{"compound": "YF3", "space_group": "P63/m", "system": "interstitial Cu", "method": "r2SCAN with HSE06 band edges", "remark": "further charges may be stable", "E_CBM - E(3+/2+) [eV]": 9.39, "E(2+/1+) - E_VBM [eV]": 3.87, "E_CBM - E(2+/1+) [eV]": 6.56, "E(1+/0) - E_VBM [eV]": 8.18, "E_CBM - E(1+/0) [eV]": 2.25}
{"compound": "ScMgPdAu", "space_group": "F-43m", "method": "r2SCAN", "DOS at EF with SOC [per eV per atom]": 0.49}
{"compound": "CdMnO3", "space_group": "R-3", "method": "HSE06", "largest absolute integrated magnetization in any Mn atomic sphere [μ_B]": 2.69}
{"compound": "ZrRh2Cu", "space_group": "Fm-3m", "method": "r2SCAN", "net spin moment [μ_B/atom]": 0.00}
{"compound": "In3Al2As2Bi3", "space_group": "Imm2", "method": "PBEsol", "incompressibility [GPa]": 46}
{"compound": "La4FeOS6", "space_group": "Cm", "system": "at 300 K", "method": "r2SCAN", "lattice thermal conductivity κL [W/m-K]": 0.77, "lattice contribution to thermal conductivity in the isotopically pure limit [W/m-K]": 0.77, "lattice thermal conductivity at a grain size of 100 nm [W/m-K]": 0.66, "phononic thermal diffusivity [mm²/s]": 0.46, "isochoric heat capacity per unit volume [MJ/(m³ K)]": 1.68, "mode-heat-capacity-weighted average anharmonic linewidth as a percentage of frequency": 3.2}
{"compound": "SrCu2O2", "space_group": "I41/amd", "method": "vdW-DF2", "theoretical band gap [eV]": 1.76, "experiment": "band gap = 3.3 eV"}
{"compound": "BaLaMnN4", "space_group": "P21/m", "method": "r2SCAN", "theoretical direct band gap [eV]": 1.48}
{"compound": "IrSn2", "space_group": "Fm-3m", "method": "PBEsol", "enthalpy of formation [eV atom⁻¹]": -0.31}
{"compound": "SnP3", "space_group": "R-3m", "system": "holes", "method": "r2SCAN with spin–orbit coupling", "remark": "The undoped crystal's own electrons and holes change the coefficient by 10 μV/K or more up to 10²¹ per cm³ at 300 K, up to 10²¹ at 600 K and up to 10²¹ at 900 K, and the second set's often at heavier doping and lower temperature too. Those values hang on the overlap, and on giving electrons and holes the same relaxation time. r2SCAN can close a real gap. HSE06 gives these bands no gap", "Seebeck coefficient at 900 K and a carrier concentration of 1e+18 cm⁻³ [μV K⁻¹]": 9, "Seebeck coefficient at 900 K and a carrier concentration of 1e+19 cm⁻³ [μV K⁻¹]": 9, "Seebeck coefficient at 900 K and a carrier concentration of 1e+20 cm⁻³ [μV K⁻¹]": 9, "Seebeck coefficient at 900 K and a carrier concentration of 1e+21 cm⁻³ [μV K⁻¹]": 6}
{"compound": "Ag3SO4F", "space_group": "P-43m", "system": "at a pressure of 16 GPa", "method": "PET-MAD-S 1.6 (machine-learned potential)", "V/N [Å3/atom]": 11.9}
{"compound": "Mg2BiSbO6", "space_group": "R-3", "method": "PBEsol+U+D3(BJ)", "minimum optical phonon frequency ω_min at the Γ point (imaginary modes negative) [cm-1]": 99.71, "orientationally averaged electronic relative permittivity εr,∞": 4.737, "polarization-averaged long-wavelength refractive index": 2.176, "birefringence Δn (ne − no)": -0.059}
{"compound": "Ag(001) in contact with rock salt-type SrO(001)", "method": "r2SCAN+rVV10", "remark": "this method failed a lab check: a work of adhesion's change between two substrates", "W_sep [J m-2]": 0.72, "W_adh (upper limit 2 × metal surface energy) [J m-2]": 0.72, "contact angle [degrees]": 117}
{"compound": "LiCdPO4", "space_group": "I-4", "method": "MACE-MPA-0+D3(BJ) (machine-learned potential)", "incompressibility [GPa]": 62}
{"compound": "W3Te4Se2", "space_group": "P3m1", "method": "r2SCAN shifted to the HSE06 gap with spin–orbit coupling", "theoretical absorption onset energy minus bandgap [eV]": 0.74, "direct-transition absorption onset at α = 10 × 10⁴ cm⁻¹ [eV]": 1.64, "coefficient of direct absorption for 589 nm light [per μm]": 22, "ideal PCE at 0.5 μm absorber thickness (direct transitions only) [%]": 7.6}
{"compound": "ordered Mg0.75Zn0.25Pd3", "space_group": "P4/mmm", "method": "r2SCAN", "average Bader volume of Mg [Å³]": 5.3, "average Bader volume of Pd [Å³]": 17.8, "average Bader volume of Zn [Å³]": 11.2}
{"compound": "HfAu4", "space_group": "Pnma", "method": "r2SCAN", "incompressibility [GPa]": 163}
{"compound": "Cu3HgAl2Ta2O12", "space_group": "Pn-3", "system": "temperature: 300", "method": "Boltzmann equation in PET-OMat, on a structure that the potential relaxed and DFT didn't", "coherence fraction κC/κL at 300 K (MLIP, BTE) [%]": 13.65, "relative weight of the four-phonon channel in the scattering of phonons that carry heat, from MLIP-based Boltzmann transport at 300 K [%]": 4.5, "Λ50 at 300 K (phonon BTE, MLIP) [nm]": 38.7, "a-axis lattice thermal conductivity at 300 K (BTE, machine-learned potential) [W/m-K]": 4.37, "lattice thermal conductivity along the b axis at 300 K from the Boltzmann transport equation with a machine-learning potential [W/m-K]": 4.37, "lattice thermal conductivity along [001] at 300 K obtained by solving the BTE with MLIP force constants [W/m-K]": 4.37}
{"compound": "Tl2Pu2Cl7", "space_group": "Cmmm", "method": "HSE06", "theoretical bandgap Eg for a single spin orientation [eV]": 4.69}
{"compound": "Hf5Fe4Ag", "space_group": "P4/mmm", "method": "r2SCAN", "shortest Hf–Fe bond length [Å]": 2.68, "shortest Hf–Ag bond length [Å]": 3.01}
{"compound": "CsCo2S2", "space_group": "I4/mmm", "method": "r2SCAN", "modulus of rigidity [GPa]": 30, "modulus of elasticity [GPa]": 75}
{"compound": "K3Sm2ErO6", "space_group": "C2/m", "method": "r2SCAN shifted to the HSE06 gap", "refractive index along c* at a wavelength of 589 nm": 1.79, "refractive index along the a axis at 589 nm": 1.88, "refractive index along the b axis at 589 nm": 1.88}
{"compound": "RbZn4(BO3)3", "space_group": "P2/c", "system": "substitutional nitrogen on the oxygen site, 4g (0.27, 0.3, 0.04), in the defect's most favourable growth limit", "method": "r2SCAN with HSE06 band edges", "formation energy at the VBM for charge state +1 [eV]": 1.64, "formation energy at the VBM for charge state 0 [eV]": 2.42, "formation energy at the VBM for charge state -1 [eV]": 4.67}
{"compound": "Ca3RhIn3Ge2", "space_group": "P-62m", "method": "r2SCAN", "modulus of rigidity [GPa]": 39.1, "modulus of elasticity [GPa]": 97.7, "Poisson coefficient": 0.25, "density ρ [g/cm³]": 5.78, "inverse volume compressibility [GPa]": 65.1, "universal anisotropy": 0.27}